Calculated properties

- LiCr2F6 (Pc): r2SCAN+U effective density of states at the valence band edge at 300 K 2.3e+21 cm⁻³, energy offset ΔE to the next same-spin valence band 0.00 eV
- orthorhombic Zn2BeO3 (Imm2), T = 600 K: r2SCAN lattice thermal conductivity κL in the a direction 11 W/m·K, κL along b 9.5 W/m·K, c-axis lattice thermal conductivity 8.8 W/m·K
- trigonal Sc3Te2Se (P-3m1), -1.5% [0001] uniaxial strain: rev-vdW-DF2 density of electronic states g(E) within roughly 0.2 eV on either side of the Fermi level 0.766 states/eV per atom, elastic strain energy 0.895 meV atom⁻¹, uniaxial stress (tension positive) -0.790 GPa
- tetragonal TiAl3 (I4/mmm), T = 600 K: r2SCAN (remark: metallic, and in good metals electrons carry most of the heat; by r2SCAN, their part is 53 W/(m K) at 300 K; the lattice part leaves out scattering by electrons, so may be too high) phonon thermal conductivity (κph) 13 W/m·K, κ_lat without phonon-isotope scattering 13 W/m·K, phonon thermal conductivity κph in grains of size 100 nm 11 W/m·K, lattice thermal diffusivity 4.9 mm²/s, isochoric heat capacity Cv 2.56 MJ/(m³ K), heat-capacity-weighted anharmonic phonon linewidth as a percentage of frequency 0.94
- monoclinic La8NiCu2 (C2/m): r2SCAN average Bader volume per La atom 29.5 Å³, average Bader volume per Ni atom 28.5 Å³, average Bader volume per Cu atom 28.4 Å³
- orthorhombic La3GaSi3 (Imm2): r2SCAN bulk modulus 75 GPa
- monoclinic C6H10Cu2N20 (P21/c): r2SCAN+rVV10 shifted to the HSE06 gap n (E ∥ b, λ = 589 nm) 1.76, n(589 nm) at 38° from the a axis 1.81, n(589 nm) at 45° from c 2.27
- orthorhombic Ca3Au2Bi2 (Cmmm): r2SCAN+rVV10 bulk modulus 52 GPa
- trigonal K8Li8Pb7SiF48 (P312): PBE0 heat of formation -2.60 eV atom⁻¹
- trigonal BaNiTeO6 (P312): r2SCAN and r2SCAN+U largest electro-optic tensor element rij 1.22 pm/V, (n³r)_max 13.0 pm/V, highest n³r normalized by the relative permittivity in the field direction 1.11 pm/V
- hexagonal LiO (P-6m2), [0001]–[11-20] shear strain: +3%: r2SCAN0 theoretical bandgap 5.29 eV; vs expt.: unstrained LiO (P63/mmc): optical gap 3.0 eV (powder, 295 K, UV/Vis diffuse reflectance)
- hexagonal Pt2InBi (P-6m2): r2SCAN wavelength of the dip in R(λ) 450 nm, reflectance at the dip 53 %
- tetragonal Cu2BeSiS4 (I-42m), self-trapped electron: r2SCAN (remark: no self-trapped carrier was found) stabilisation energy of the self-trapped state 0.00 eV
- orthorhombic BeSeO3·H2O (P212121), beryllium-site lithium: r2SCAN with HSE06 band edges (0/-) CTL above the VBM 1.87 eV, (0/-) CTL below the CBM 4.71 eV
- Zn4BeS5 (I-4m2), (100) surface: r2SCAN E_surf 0.55 J/m^2
- monoclinic WMoSiGe3 (Cm), -0.5% [100] uniaxial strain: PBEsol wavenumber of the lowest-lying optical phonon at the Brillouin zone centre (negative if imaginary) 126.8 cm-1
- cubic Sc2O3 (Ia-3), hydrogen interstitial adjacent to the hydrogen interstitial: HSE06 total magnetisation (charge state +2) 0 Bohr magnetons, total magnetisation (charge state 0) 0 Bohr magnetons, total magnetisation (charge state -2) 0 Bohr magnetons
- orthorhombic BaAgZnIn2 (Imm2): r2SCAN σ_abs/V for a small spherical nanoparticle in water at λ = 400–700 nm 20 μm²/μm³, σ_abs/V for a small spherical nanoparticle in water at λ = 700–1350 nm 5.7 μm²/μm³
- Fe9Ir3B4 (Pm): r2SCAN D(EF) with spin-orbit interaction 0.50 per eV per atom, SOC-corrected cohesive energy 5.53 eV atom⁻¹
- rhombohedral CdNiO3 (R-3), (0001) surface plane, spin-restricted: r2SCAN+U E_surf 0.70 J/m^2
- cubic Nb6MnSn (Pm-3): r2SCAN D(EF) with spin-orbit interaction 0.92 per eV per atom
- monoclinic Na2CuF6 (P21/c): r2SCAN formation energy relative to the convex hull 11 meV atom⁻¹, cohesive energy 3.38 eV atom⁻¹, mass per unit volume 3.25 g cm⁻³
- hexagonal Sc6SiBi2 (P-62m): r2SCAN σ_abs/V for a small spherical nanoparticle in water at λ = 400–700 nm 14 μm²/μm³, σ_abs/V for a small spherical nanoparticle in water at λ = 700–1350 nm 5.3 μm²/μm³
- rhombohedral Fe6Pd12Cu (R-3): r2SCAN net spin moment 1.22 μB per atom